DFT results

r2SCAN+rVV10 gives PdNb2Se6 [C2/m] a net magnetic moment μ of 0.00 μ_B/atom.
PBE gives EuIr3Si2 [Imma] a rigidity modulus of 94.8 GPa and a Young's modulus of 242 GPa.
TPSS predicts that the B_Si defect (next to 1 C) in CSi3 [#156] (1 out of 27) (remark: doubtful: it includes the strain energy of another functional's geometry) has a substitutional energy of -1.06 eV.
r2SCAN predicts that Rb2BaZnF6 [P21] has a volume of 18.1 Å³ per atom.
PBEsol predicts that MnRh [#221] has a volume of 13.5 Å³ per atom. In the lab, MnRh (Pm-3m) shows a volume of 14.20 Å³/atom (diffraction).
PBEsol gives ordered Ge0.25Si0.75 [#156] (+0.8% biaxial strain parallel to (0001)) a strain energy E_s of 1.728 meV/atom and a half-trace of the in-plane stress tensor (compression negative) of 1.667 GPa.
PBE gives Pt a volume of 15.6 Å³ per atom. In the lab, it shows a volume of 15.09 Å³/atom (diffraction).
PBEsol gives Cu3VSe4 [P-43m] a calculated band-gap energy of 0.81 eV.
a hybrid's calculation of manganese's light (HSE06 ΔSCF on r2SCAN+U's structure, scaled to measurement) gives cubic MgZrF6 an emission energy E_em of Mn²⁺ of 2.16 eV.
HSE06@PBE predicts that a 2D sheet of BiSbTe3 [#160] (2 layers thick) has a calculated band-gap energy of 0.69 eV.
PBEsol with Hubbard-I f levels gives K2EuIO6 [#225] a calculated electronic gap E_g in the Hubbard-I treatment, where it is closed or a 4f state defines it of 2.8 eV.
PBEsol gives C54 TiSi2 [#70] (+1.5% uniaxial deformation along [010]) an electron-phonon coupling constant λ of 0.285 and a 300 K electron mean free path of 11.70 nm.
r2SCAN+U gives Cu4VPCl6 [F-43m] a crystallographic density D_x of 3.26 g/cm³, a ΔE vs. competing phases of 104 meV/atom and a N(E_F) of 0.25 per eV per atom.
PBE predicts that AcMgTl [P63mc] has a crystallographic density D_x of 7.96 g/cm³, a ΔE vs. competing phases of 28 meV/atom, an E_coh of 2.71 eV atom⁻¹ and a N(E_F) of 0.17 per eV per atom.
PBEsol+DMFT at 600 K with a fixed double counting gives Fe9Ir7 [Pm-3m] (double counting: fixed, kelvin: 600) a smaller of the magnetic-ion shares of the valence and conduction band edge states in DMFT, taken as 0 when no gap exists or a wide band sets it of 0.0 %.
PBE gives TaV2N3 [P-6m2] (remark: doubtful) a mean density of states in a window of roughly ±0.2 eV centred on E_F of 0.121 states/eV per atom.